With r2SCAN meta-GGA, we obtain for Na2Ba3Pd (Cmmm, orthorhombic) an average volume per atom of 47.8 Å³ per atom.
With r2SCAN meta-GGA, we obtain for AuCu (Pm-3m) an average volume per atom of 14.5 Å³ per atom. In the lab, AuCu (P4/mmm) shows a volume of 14.39 Å³/atom (diffraction).